DFT results

At the r2SCAN meta-GGA level, cubic Rh5Cu5B2 (F-43m, cubic) shows an average Bader volume per Rh atom of 14.5 Å³, an average Bader volume per Cu atom of 10.9 Å³ and an average Bader volume per B atom of 6.4 Å³.
At the r2SCAN meta-GGA level, Ru2GeAs (Pmc21) shows an occupation n_4s per As atom of 1.5, a centroid of the occupied As 4s PDOS (EF = 0) of -12.16 eV, an occupation n_4p per As atom of 3.3 and a centroid of the occupied As 4p PDOS (EF = 0) of -4.69 eV.
At the DFT (PBEsol) level, rocksalt strontium monoxide shows a mean atomic volume of 16.9 Å3/atom. As measured, SrO (Fm-3m) has a volume of 17.01 Å³/atom (diffraction).
At the r2SCAN+SOC level, NiAs-type IrSn (P63/mmc) (+1.5% biaxial strain in the (11-20) plane, other dimensions held) shows a density of electronic states g(E) within roughly 0.2 eV on either side of the Fermi level of 0.423 states/eV per atom and an average electron speed at the Fermi level of 7.092 10⁵ m/s.
According to r2SCAN meta-GGA, zincblende magnesium telluride ([001], [110] shear strain component = +4.5%) has an εs of 7.3. Experiment gives unstrained MgTe (β, wurtzite, P63mc) a static permittivity of 6.1.
At the HSE06 hybrid DFT level, the (10-10) surface of BaZn2F6 (P-31m) (ending in 2 F over Zn, from the bulk band edges) shows a surface ionization potential of 9.35 eV.
According to HSE06 hybrid DFT, monoclinic La2IBr5 (Pm, monoclinic) has a calculated bandgap energy of 4.17 eV.
According to r2SCAN meta-GGA, tetragonal Mg4HfPt5 (P4/mmm, tetragonal) has a colour parameter L* of 84, a CIELAB a* (+ red, − green) of 0.00, a CIE 1976 b* coordinate of 14 and a CIELAB chroma of 14.
According to r2SCAN meta-GGA, AuGeAs (C2) has a phonon cut-off frequency ν_max of 271 cm^-1, a mean phonon frequency of 162 cm^-1, a Debye temperature from the mean phonon frequency of 311 K, a largest phonon DOS gap of 17 cm^-1, a vibrational zero-point energy of 30.2 meV per atom and an isochoric specific heat capacity (298 K) of 0.204 J g⁻¹ K⁻¹.
According to r2SCAN meta-GGA, tetragonal CaAg2O4 (I4_1/a, tetragonal) has a bulk modulus K of 111 GPa.
According to r2SCAN+rVV10, trigonal WMo2Te2Se4 (P3m1, trigonal) has a me* of 0.75 m0.
According to r2SCAN meta-GGA, Sr2LaTaO6 (P21/c) has a b-axis electron effective mass of 0.81 m0, a me* (3° from [10−1]) of 1.1 m0 and a me* (23° from a*) of 1.2 m0.
According to HSE06 hybrid DFT, rhombohedral Mg4Li3Ge (R-3m, rhombohedral) (at the lattice parameters of Mg4Ag3Ge) has a density of electronic states g(E) within roughly 0.2 eV on either side of the Fermi level of 0.248 states/eV per atom.
According to HSE06 hybrid DFT, the O–H complex (O_{S}–H_{i}) in 2H-tungsten(IV) sulfide (remark: shallow levels aren't counted) has a maximum stable charge of 1 e and a lowest stable charge state q_min of 0 e.
At the r2SCAN meta-GGA level, V4MnRu5 (P4/mmm) (remark: metallic, and in good metals electrons carry most of the heat) shows a B/G of 2.20, a longitudinal sound velocity of 6.32 km/s, a transverse elastic wave velocity vt of 3.36 km/s, a vm of 3.75 km/s, a θ_Debye of 469 K and a κph,min of 1.3 W m-1 K-1.
According to HSE06+SOC, orthorhombic CaSn4Te5 (Immm, orthorhombic) has an undoped electrical conductivity over relaxation time along the c axis at room temperature of 0.00017 ×10¹⁸ per Ω m s, an undoped electrical conductivity over relaxation time along the c axis at 600 K of 0.027 ×10¹⁸ per Ω m s and an undoped electrical conductivity over relaxation time along the c axis at 900 K of 0.21 ×10¹⁸ per Ω m s.
According to DD-RSH-CAM, a Hg-on-Se antisite in cubic MgHg3Se4 (P-43m, cubic) has a (+2/+1) defect level above the top of the valence band of 1.02 eV, a (+2/+1) defect level below the bottom of the conduction band of 0.01 eV, a (+1/0) defect level above the top of the valence band of 1.04 eV and a (+1/0) defect level below the bottom of the conduction band of 0.00 eV.
At the r2SCAN meta-GGA level, hexagonal Al2Mo3O8 (P6_3mc, hexagonal) shows a bulk modulus K of 221 GPa.
At the r2SCAN meta-GGA level, orthorhombic BaPdIn3 (Cmcm, orthorhombic) shows a magnitude of the Pd quadrupole coupling constant of 53.7 MHz and a max. NQR freq. (Pd) of 15.4 MHz.
According to r2SCAN+U+rVV10, monoclinic TlFe2Cl6 (C2, monoclinic) has a largest sphere-integrated spin magnetisation of 3.86 Bohr magnetons and a stabilization energy of the best altermagnetic state over the best competing magnetic state of -1.1 meV per magnetic atom.
At the r2SCAN meta-GGA level, monoclinic TeOF2 (P2_1, monoclinic) shows a modulus of elasticity in shear of 13.8 GPa, an elastic modulus (E) of 34.0 GPa, a lateral contraction ratio ν of 0.23, a density of 4.91 g/cm3, a bulk modulus of elasticity of 20.7 GPa and an elastic anisotropy index Aᵁ of 4.0.
According to r2SCAN meta-GGA, V3Mn2Al2 (R-3m) has a resistivity × MFP, worst axis of 63.8 ×10⁻¹⁶ Ω m².
According to r2SCAN+U+rVV10, RbCdFe2Cl8 (C2/m) has a g(EF) of 0.68 per eV per atom.
At the r2SCAN meta-GGA level, orthorhombic K4LiSn2N3 (P2_12_12_1, orthorhombic) shows a mean atomic volume of 27.5 Å3/atom.
According to r2SCAN+rVV10, orthorhombic K2PtSeS (Imm2, orthorhombic) has a mh* (∥ a) of 0.81 m0 and a c-axis hole effective mass of 2.0 m0.
At the DFT (PBEsol) level, a (110) slab of tetragonal Ca2LaNi (P4mm, tetragonal) (d_slab = 5.0 Å) shows a surface energy γ of 0.60 J m⁻².
At the r2SCAN+rVV10 level, the PbO/SnS2 vdW heterojunction (remark: unreliable, as it has next to no gap) shows a binding energy per unit area of 11.1 meV/Å^2, an interface spacing of 3.61 Å and an interface dipole Δ of -0.413 eV.
At the r2SCAN, corrected for spin-orbit coupling level, monoclinic Hg3Se2Br2 (C2/m, monoclinic) shows a formation enthalpy of -0.46 eV atom⁻¹.
According to r2SCAN with HSE06 band edges, K on Ba's site in Ba2LaBiO6 (C2/m) (remark: further charges may be stable) has an unpaired-spin count for q = +2 of 1 and an unpaired-spin count for q = -1 of 0.00.
According to SevenNet-0 (machine-learned potential), tetragonal Ba2InO3F (P4/nmm, tetragonal) has a formation enthalpy of -2.55 eV atom⁻¹.
According to HSE06 hybrid DFT, tetragonal Mg2CuSn (P4/mmm, tetragonal) (at the lattice parameters of Mg2AuSn) has a calculated bandgap energy of 0.00 eV.
At the DFT (PBEsol) level, a thin (100)-oriented layer of CsAgBr2 (t ≈ 10 Å, outermost Ag atoms replaced with Au) shows an ionization potential of 5.58 eV.